- paulmooreite (Pb₂As₂O₅): r2SCAN meta-GGA CBM effective mass 1.50 m_0
- Sr3CoScO6 [R-3c]: r²SCAN+U energy above the convex hull 0.0 meV atom⁻¹, ρ 5.36 g cm⁻³
- SrCu₂Al₂ [I4/mmm]: r2SCAN meta-GGA bulk modulus B_0 66 GPa
- thorium dicarbide (ThC₂) [I4/mmm]: r2SCAN meta-GGA volume 15.4 A^3/atom; vs expt.: ThC2 (C2/c): volume 14.69 Å³/atom (diffraction)
- Th3Pt [Cmcm]: r2SCAN meta-GGA optical absorption per unit volume of a small spherical particle in water between 400 and 700 nm 12 μm²/μm³, optical absorption per unit volume of a small spherical particle in water between 700 and 1350 nm 2.8 μm²/μm³
- Im-3m Cr(100) on Pnnm FeP2(101): r²SCAN+rVV10 d_min (film–substrate) 2.29 angstrom, interface dipole barrier -1.07 eV
- Ca₃Ni₃Cu [Cmcm]: r2SCAN meta-GGA width of the photon-energy range with hyperbolic dispersion 0.00 eV, average interband ε₂ between 800 and 2500 nm 31
- FeNbGe₂ [Pmmn], up-down-up-down spin configuration: DFT (PBEsol) maximum spin magnetic moment on a single atom 1.746 Bohr magnetons, N(E) within ~0.4 eV of E_F 1.016 states/eV per atom
- KSi2O4(OH) [C2/m]: r²SCAN shifted to the HSE06 gap zero-frequency electronic refractive index 1.50, ion-clamped dielectric constant 2.25, n(589 nm) 1.51, Δn(λ → ∞) 0.035, optical anisotropy Δn (589 nm) 0.036, V-number 82; vs expt.: KSi2O4(OH) (phase not stated): refractive index 1.48
- Fe₅Si [P3̄m1]: r2SCAN meta-GGA ρ 7.42 g cm⁻³, energy relative to competing phases 1 meV atom⁻¹, cohesive energy per atom 4.82 eV atom⁻¹, density of states at the Fermi level 0.64 per eV per atom
- Y6FeSb2 [P-62m], wavelength: 555, thickness: 10: r2SCAN meta-GGA lowest principal plasma energy 0.72 eV, median-to-maximum ratio of the plasma frequencies along the three principal axes 0.56, 555 nm reflectivity 40 %, negative of the ratio of the real to the imaginary part of the permittivity at 555 nm 0.00, CIELAB L* 70, a* (redness/greenness) 2
- lanthanum rhodium oxide (LaRhO₃) [Imma]: r²SCAN shifted to the HSE06 gap a-axis refractive index at 589 nm 3.07, n_b(589 nm) 2.98, refractive index for 589 nm light polarised parallel to the c-axis 3.16
- Hf₂CuBi₃ [P4̄m2]: r2SCAN meta-GGA shear modulus 42.1 GPa, Young's modulus E 109 GPa, Poisson's ratio σ 0.29, ρ 12.3 g cm⁻³, bulk modulus (K) 88.1 GPa, universal anisotropy factor A_U 0.56
- tI16-B₂CO: r2SCAN meta-GGA ρ 3.211 g cm⁻³, avg. NN distance r_NN 1.588 angstrom, length of lattice vector a 3.707 angstrom, c lattice constant 7.471 angstrom, O-site bond length averaged over the 4 nearest neighbours 1.656 angstrom
- BaGa [R3̄m], -1.5% uniaxial deformation along [112̄0]: HISS calculated energy gap 0.00 eV
- K6NbP4 [P63mc]: r²SCAN+rVV10 Nb-site V_zz 1.07 ×10²¹ V/m², EFG asymmetry (Nb) 0.00, absolute value of the nuclear quadrupole coupling constant of niobium 8.26 MHz, Nb NQR frequency ν_NQR (highest line) 1.38 MHz